Calculated properties

When tetragonal Zr₃Se (P4₂/n) is calculated with a learned potential, on slabs that it relaxed and DFT didn't, the mean surface energy γ of the equilibrium morphology (slabs relaxed by ML force field, not by DFT) is 1.75 J m⁻², the Wulff area fraction of the main facet family from slabs relaxed with a machine-learning potential but not with DFT is 17 %, the Wulff shape flatness (MLIP-relaxed slabs, no DFT relaxation) is 1.01, the Wulff shape elongation (MLIP-relaxed slabs, no DFT relaxation) is 1 and the sphericity of the equilibrium crystal shape from slabs relaxed with a machine-learning potential rather than DFT is 0.98.
When ScPtSi2 (Cmcm) is calculated with r²SCAN, the mean Sc Bader volume is 11.4 Å^3, the mean Pt Bader volume is 26.0 Å^3 and the mean Si Bader volume is 14.5 Å^3.
When orthorhombic MnPd₂O₆ (Pnnm) is calculated with r²SCAN, the formation energy per atom is -0.9 eV/atom.
When orthorhombic Ba₈Sr₂Mg₂Al₂OsTa₂W₃O₃₀ (Immm) is calculated with r²SCAN+U, of the electrons alone, at long wavelengths, the refractive index (RI) is 2.573 and the birefringence is 0.847.
When BaLa4Au5 (P4/mmm) is calculated with r²SCAN, the Fermi-level DOS including spin-orbit effects is 0.71 per eV per atom.
We ran EAM (force field) on orthorhombic Ta₃W₁₃ (Amm2) (+1% [010] uniaxial strain) and found that its mean atomic volume is 16 Å^3/atom.
Measurements on ZnGa2Se4 (alloy, I-42m) find a highest zone-centre phonon of 260.4 cm⁻¹ (room-temperature Raman). We ran r²SCAN on defect stannite ZnGa₂Se₄ (remark: without LO-TO splitting) and found that its highest phonon wavenumber at q = 0 (without LO–TO splitting) is 272 cm⁻¹.
As measured, unstrained ZnSnP14 (Pnma) has a band gap of 1.6 eV. We ran LAK on orthorhombic ZnSnP₁₄ (Pnma) ([010] axis strained by +3%, remaining dimensions unchanged) and found that its calculated min. direct gap is 1.642 eV.
When orthorhombic Ag₂CoGe₂Te₅ (Pca2₁) is calculated with r²SCAN+rVV10 (remark: the magnetic order is undecided), the max. atomic moment is 1.18 Bohr magnetons, the Js is 0.05 T, the absolute spin polarisation at the Fermi level is 51 % and the energy change from FM to the most stable non-FM ordering is 0.0 meV per magnetic atom.
We ran r²SCAN+rVV10 on La6CAs2 (P21/c) and found that its C-site Vzz is 0.45 ×10²¹ V/m², its η of the EFG at C is 0.17, its As-site Vzz is -3.93 ×10²¹ V/m², its η of the EFG at As is 0.43, its magnitude of the As quadrupole coupling constant is 29.6 MHz and its As NQR frequency ν_NQR (highest line) is 15.2 MHz.
When the (10-11) surface of HfMn2 (P63/mmc) (ending in half a plane of Mn over 2 Mn) is calculated with r²SCAN, the direction-averaged surface stress (tensile positive) is 0.3 N/m.
When TiNiAl6 (C2) is calculated with PBEsol, the electronic density of states near the Fermi level (within about 0.4 eV) is 0.416 states/eV per atom and the configurational energy relative to the ordered C2/m structure containing 50% unlike pairs is -24.44 meV/atom.
We ran HSE06 on CaLaAg2 (Fm-3m) and found that its minimum optical phonon frequency ω_min at the Γ point (imaginary modes negative) is 55.72 cm⁻¹.
When P-4m2 AlGaAs2(112) [zincblende (110)] on I-42d ZnSnP2(110), fit 3 is calculated with r²SCAN+rVV10 with HSE06 band edges (remark: not checked against measurements), the valence band offset of AlGaAs₂ with respect to ZnSnP₂ is 0.11 eV and the conduction band offset of AlGaAs₂ with respect to ZnSnP₂ is 0.14 eV.
When the Be₅Au/3C-SiC (110) metal-semiconductor junction is calculated with r²SCAN, the interface energy E_int is 1.45 J m⁻².
We ran a learned potential, on a structure that it relaxed and DFT didn't on rhombohedral Ti₅CN₄ (R3̄m) (partner: Ni(111)) and found that its MLIP work of adhesion Wad with Ni(111) (MLIP-relaxed structure, no DFT relaxation) is 2.71 J m⁻², its wetting ratio Wad/2γ with Ni(111) (ML potential at its own optimized geometry, not DFT-optimized) is 0.57 and its interface energy with Ni(111) from a machine-learned potential (structure relaxed with that potential, not DFT) is 1.56 J m⁻².
When cubic AgCu₇F₁₂ (Im3̄) is calculated with HSE06, the calculated band gap in one spin channel is 2.31 eV.
When rhombohedral Ta₆MnAl₆ (R3̄m) is calculated with r²SCAN (remark: metallic, and in good metals electrons carry most of the heat), the ratio of bulk modulus to shear modulus is 1.50, the longitudinal sound velocity vL is 5.59 km/s, the transverse wave speed cT is 3.32 km/s, the average sound velocity is 3.68 km/s, the Debye temperature is 435 K and the glass limit of κ_lat is 1.1 W/(m·K).
Measurements on unstrained Fe3Ga (Fm-3m) find an ordered moment of 2.18 μB (for Fe, 298 K, site D). When D019 Fe₃Ga ((0001) biaxial strain, ε∥ = +3%, ε⊥ = 0) is calculated with AM05, the electronic density of states near the Fermi level (within about 0.2 eV) is 0.578 states/eV per atom, the spin polarization around the Fermi energy is -42.23 % and the max. atomic spin moment ms is 2.274 Bohr magnetons.
We ran r²SCAN on tetragonal CaPt₂Zn₂ (I4/mmm) and found that its G is 37.3 GPa, its modulus of elasticity in tension is 100 GPa, its Poisson's ratio σ is 0.35, its crystallographic density Dx is 10.2 g/cm3, its B is 104 GPa and its universal anisotropic index is 0.19.
We ran r²SCAN on tetragonal GdZnAsO (P4/nmm) and found that its formation energy relative to the convex hull is 0.0 meV/atom, its cohesive energy per atom is 4.80 eV/atom and its crystallographic density Dx is 7.42 g/cm3.
We ran r²SCAN on Ta2Ga3Al3 (P-4m2) and found that its formation energy per atom is -0.3 eV/atom.
We ran r²SCAN on trigonal LuZr₂N₃ (P3̄m1) and found that its minimum optical phonon frequency ω_min at the Γ point (imaginary modes negative) is 119.0 cm⁻¹.
When InAlTeO6 (P-31c) is calculated with r²SCAN, the magnitude of the Al quadrupole coupling constant is 1.96 MHz, the Al NQR frequency ν_NQR (highest line) is 0.587 MHz, the Te-site Vzz is 3.09 ×10²¹ V/m², the η of the EFG at Te is 0.00, the O-site Vzz is 10.6 ×10²¹ V/m² and the η of the EFG at O is 0.93.
When the complex formed by Hf-site Si and a missing Hf atom (Si_Hf–v_Hf) in o-HfO₂ (Pca2₁) is calculated with PBE0 (remark: the host may rearrange around Si_Hf–v_Hf(0); v_Hf(0) can rearrange into a lower defect; the host may rearrange around v_Hf(0); v_Hf can rearrange into a lower defect), the binding energy Eb ((Si_Hf–v_Hf)⁰ from Si_Hf⁰ + v_Hf⁰, positive means attraction) is 1.29 eV.
When p-type conduction in hexagonal SrInAsO (P6₃mc) is calculated with r²SCAN + SOC, the maximum PF/τ at room temperature is 6.4 ×10¹⁰ W/(m K² s), the maximum PF/τ at 600 K is 21 ×10¹⁰ W/(m K² s) and the maximum PF/τ at 900 K is 37 ×10¹⁰ W/(m K² s).
When unstrained SnO2 (P42/mnm) is measured, the volume is 11.92 Å³/atom (diffraction). When cassiterite (SnO₂) ((100)-plane biaxial strain: -0.75%) is calculated with r²SCAN, the mean atomic volume is 12 Å^3/atom.
When Cd2As2O7 (C2/c) is calculated with r²SCAN (remark: doubtful: two programs disagree under PBEsol), the a-axis lattice constant is 6.991 Å.
When monoclinic RbZn(SO₄)Cl (P2₁/c) is calculated with r²SCAN, the elastic constant C11 is 37.4 GPa, the elastic constant C12 is 13.6 GPa, the elastic constant C13 is 10.2 GPa, the elastic constant C22 is 43.2 GPa, the elastic constant C23 is 15.1 GPa and the elastic constant C33 is 32.5 GPa.
We ran r²SCAN+rVV10 on monoclinic Na₂Ag₂CaBr₆ (C2/m) and found that its calculated band gap is 3.2 eV.
We ran AM05 on hexagonal La₂YScO₆ (P6̄m2) and found that its mean atomic volume is 19 Å^3/atom.
We ran r²SCAN on monoclinic Ag₅Ga₂ (C2/c) and found that its number of electrons in occupied 4d states per Ag atom is 9.8, its DOS-weighted average of E − EF over occupied Ag 4d states is -5.10 eV, its number of electrons in occupied 4s states per Ga atom is 1.4, its DOS-weighted average of E − EF over occupied Ga 4s states is -6.32 eV, its number of electrons in occupied 4p states per Ga atom is 2.5 and its DOS-weighted average of E − EF over occupied Ga 4p states is -3.51 eV.